Task: estimate the r2SCAN+rVV10 result for SrCa2InN in P4/mmm, #123.
Answer: density of states at the Fermi level 0.44 per eV per atom

Q: What does r²SCAN give for Mg8ZnGa2 in C2/m?
A: The ε2^inter(3 eV) is 8.5 and the ε2^inter(5 eV) is 1.4.

Q: What does rSCAN give for Ti3Sn in Pm-3m?
A: The atomic volume is 18 Å^3/atom.

Q: What does r²SCAN give for Nb6MnRh in Pm-3, #200?
A: The magnon band width is 101 meV.

Q: What does r2SCAN with HSE06 band edges give for interstitial Ga in Sr3Ga2O6 in I4/mmm (remark: further charges may be stable)?
A: The transition level ε(+1/+3) measured from the VBM is 2.53 eV.

Task: estimate the HSE06 with spin–orbit coupling result for 3R-MoSe2.
Answer: thermopower S (undoped, a direction, 900 K) -64 μV/K and Seebeck coefficient along c at zero doping and T = 900 K -237 μV/K

Q: What does r2SCAN+U give for LiMn3CrO8 in R3m?
A: The energy above the convex hull is 25 meV atom⁻¹ and the crystal density is 4.31 g/cc.

Q: What does r2SCAN+U give for CuNiFeF6 in P42nm, #102 (300 K)?
A: The κL ∥ a (within one 100 nm grain) is 3.3 W/mK, the lattice thermal conductivity κL of an individual 100 nm crystallite along the b axis is 3.3 W/mK and the single-grain lattice thermal conductivity κl (c axis, 100 nm grain) is 2.7 W/mK.

Task: estimate the r²SCAN result for Hf2ZrTaW4Si4 in Amm2, #38.
Answer: density of states within about 0.4 eV of the Fermi energy 0.618 states/eV per atom, Hill-averaged shear modulus GH 116.8 GPa, E_VRH 297.2 GPa, ν_VRH 0.272, longitudinal sound velocity vl (polycrystalline) 5.382 km/s and transverse sound velocity vt of the polycrystalline aggregate 3.014 km/s

Task: estimate the r2SCAN+rVV10 with HSE06 band edges result for Cc Cu2GeS3(010) on Pn-3m SiC2N4(110).
Answer: Ev(Cu2GeS3) - Ev(SiC2N4) 1.74 eV and Ec(Cu2GeS3) - Ec(SiC2N4) -2.60 eV

Q: What does r2SCAN+rVV10 give for a P63/mmc InGaO3(0001)/Fd-3m Si(111) stack?
A: The minimum distance across the interface d_min is 1.70 Å.

Q: What does LDA give for NbRhAl2 in P4/mmm, #123?
A: The atomic volume is 14 Å^3/atom.

Q: What does r²SCAN give for Ba3(BO3)2 in R-3c, #167?
A: The mean Ba Bader volume is 24.4 Å3, the mean B Bader volume is 1.7 Å3 and the mean O Bader volume is 16.7 Å3.

Q: What does GGA-PBEsol give for Ga2Al2AsSb3 in Cm?
A: The hole eff. mass (directional harmonic avg.) is 0.104 m₀, the Hill-averaged shear modulus GH is 32.22 GPa, the E_VRH is 81.27 GPa, the ν_VRH is 0.261 and the empirically predicted hardness HV is 4.865 GPa.

Task: estimate the r2SCAN+rVV10 result for Na2PuZrTe4 in P2/m.
Answer: density of states at the Fermi level 0.45 per eV per atom

Q: What does r²SCAN give for Rb2NiCo2S4 in Fmmm, #69?
A: The electron effective mass is 6.70 m₀.

Task: estimate the r2SCAN+U result for Sr6Ti3MoO14 in Pmm2, #25.
Answer: number of electrons in occupied 3d states per Ti atom 1.9, Ti 3d-band center vs. EF (occupied states) -5.13 eV, number of electrons in occupied 4d states per Mo atom 3.8, Mo 4d-band center vs. EF (occupied states) -4.50 eV, number of electrons in occupied 2p states per O atom 5.1 and O 2p-band center vs. EF (occupied states) -4.08 eV

Task: estimate the r²SCAN result for BaHfInP3 in Cmcm, #63.
Answer: shear modulus 30 GPa and Young modulus 77 GPa

Task: estimate the M06-SX result for rock-salt SnP in Fm-3m, #225 (remark: doubtful).
Answer: density of states within about 0.4 eV of the Fermi energy 0.238 states/eV per atom

Q: What does r2SCAN with spin–orbit coupling give for BaAg2SiTe3S in Cm, #8 (remark: The undoped crystal's own electrons and holes change the coefficient by 10 μV/K or more up to 10¹⁸ per cm³ at 900 K, and the second set's often at heavier doping and lower temperature too. Those values hang on the gap, and on giving electrons and holes the same relaxation time. r2SCAN usually makes a gap too narrow. HSE06 gives these bands a gap of 1.28 eV)?
A: The Seebeck coefficient α (undoped, direction of maximum σ, T = 600 K) is 58 μV/K, the Seebeck coefficient α (undoped, direction of maximum σ, T = 900 K) is -10 μV/K, the S (undoped, second-best conducting axis, 600 K) is -45 μV/K, the S (undoped, second-best conducting axis, 900 K) is -40 μV/K, the 600 K undoped thermopower along the axis of third-highest σ is -45 μV/K and the 900 K undoped thermopower along the axis of third-highest σ is -53 μV/K.

Task: estimate the HSE06 with spin–orbit coupling result for electron transport in Cd4TeSe3 in P-43m, #215.
Answer: Seebeck coefficient (1e+18 cm⁻³ doping, 600 K) -302 μV/K and Seebeck coefficient (1e+19 cm⁻³ doping, 600 K) -131 μV/K

In experiments on Ti2O3 (R-3c), the volume is 10.44 Å³/atom (diffraction).
Task: estimate the GFN1-xTB (tight binding) result for Ti2O3 in Immm, #71.
Answer: atomic volume 10 Å^3/atom

Task: estimate the GGA-PBEsol result for SrPbS2 in R-3m, #166.
Answer: atomic volume 26 Å^3/atom

Task: estimate the Boltzmann equation in r2SCAN+rVV10 result for LiIn3GaP3TeS in P2, #3.
Answer: coherence fraction κC/(κP + κC) at 300 K from r2SCAN BTE calculations 1.02 %, κ_lat anisotropy (most conductive over least conductive direction) at T = 300 K in r2SCAN with a dispersion correction 2.8, lattice thermal conductivity along the least conductive direction at 300 K (dispersion-corrected r2SCAN) 3.81 W/mK, mean phonon Γ/ω (r2SCAN+vdW, 300 K) 0.6 % and BTE-calculated mean phonon thermal conductivity κph at 300 K using the r²SCAN functional 8.15 W/mK